- K2CuNbSe4 (Fddd, #70): HSEsol computed Eg (direct) 2.70 eV, computed E_gap with SO coupling 2.50 eV, ρ 4.01 g/cc, E_compound − E_competing phases -6 meV atom⁻¹
- ZnInGaTe2S2 (P1, #1): HSE06 computed Eg (direct) 2.15 eV, computed E_gap with SO coupling 2.04 eV, computed min. direct gap (incl. SOC) 2.04 eV
- CaSnN2 (I-42d, #122): HSE06 computed Eg (direct) 2.31 eV [measured: CaSnN2 (R-3m): band gap = 2.3 eV (UV-vis diffuse reflectance)]
- La7Br12Cl (R-3): HSE06 computed Eg (direct) 0.26 eV, computed E_gap with SO coupling 0.26 eV, computed min. direct gap (incl. SOC) 0.26 eV
- K5AlW6O22 (C2, #5): HSE06 computed Eg (direct) 5.17 eV, computed E_gap with SO coupling 5.12 eV, computed min. direct gap (incl. SOC) 5.12 eV
- CeAgO(AsO4) (C2/c, #15): r²SCAN computed Eg (direct) 1.65 eV
- B3 beryllium telluride: HSE06+D3 computed Eg (direct) 4.42 eV, computed E_gap with SO coupling 2.21 eV, ρ 5.33 g/cc, E_compound − E_competing phases -451 meV atom⁻¹ [measured: smallest direct gap = 4.2 eV, band gap = 2.8 eV (indirect), density = 5.09 g/cm³]
- KGeH3 (germylpotassium) (P21/m, #11): HSE06 computed Eg (direct) 3.25 eV, computed E_gap with SO coupling 3.11 eV
- Sr4CaS5 (I4/mmm, #139): r2SCAN+rVV10 computed Eg (direct) 2.87 eV
- olivine MgMnGeO4: r2SCAN+U computed Eg (direct) 2.44 eV
- SrMnOSe (P21/m, #11): HSE06 computed Eg (direct) 2.97 eV
- Mg2RuBr6 (R-3, #148): HSE06 computed Eg (direct) 3.35 eV, computed E_gap with SO coupling 3.30 eV
- Ba2CrO4 (Pnma, #62): HSE06 computed Eg (direct) 3.27 eV
- AgAsO2 (C2, #5): r²SCAN computed Eg (direct) 2.94 eV
- Ba2Ca3O(O2)4 (C2, #5): HSE06 computed Eg (direct) 5.50 eV, computed E_gap with SO coupling 5.39 eV
- Ba2MnNpS5 (Cmc21, #36): HSE06 computed Eg (direct) 2.22 eV
- Cu2RhF6 (Pnnm, #58): HSE06 computed Eg (direct) 0.18 eV
- P2Se3 (P21/c): HSE06 computed Eg (direct) 2.63 eV
- Fe3In5O12 (P-6m2, #187): HSE06 computed Eg (direct) 3.09 eV
- Rb2TlBiO4 (I-4, #82): HSE06 computed Eg (direct) 2.37 eV, computed E_gap with SO coupling 1.59 eV, computed min. direct gap (incl. SOC) 2.07 eV
- KNbOI4 (C2, #5): HSE06 computed Eg (direct) 1.51 eV, computed E_gap with SO coupling 1.40 eV, computed min. direct gap (incl. SOC) 1.41 eV
- YNiPuO6 (P-31c): HSE06 computed Eg (direct) 2.68 eV
- In4Te3Se (Pmn21, #31): HSE06 computed Eg (direct) 0.77 eV, computed E_gap with SO coupling 0.45 eV, computed min. direct gap (incl. SOC) 0.75 eV
- RbAgInBr6 (C2): HSE06 computed Eg (direct) 1.25 eV
- Fr2KSbI6 (Fm-3m, #225): HSE06 computed Eg (direct) 2.99 eV, computed E_gap with SO coupling 2.76 eV, computed min. direct gap (incl. SOC) 2.76 eV
- RuAs3O9 (P-1, #2): HSE06 computed Eg (direct) 2.61 eV
- Ba2GaO3 (P21, #4): r²SCAN computed Eg (direct) 1.99 eV
- CsNaSrCl4 (P21/m, #11): HSE06 computed Eg (direct) 6.12 eV, computed E_gap with SO coupling 6.11 eV
- Rb2HgNp3S8 (R3m): HSE06 computed Eg (direct) 2.30 eV
- EuBr2 (europous bromide) (P4/n, #85): r2SCAN+rVV10 computed Eg (direct) 1.22 eV
- ScIn2F5 (C2/c, #15): HSE06 computed Eg (direct) 3.18 eV, computed E_gap with SO coupling 2.74 eV
- MnSnTeO6 (P-31c, #163): HSE06 computed Eg (direct) 2.93 eV, computed E_gap with SO coupling 2.93 eV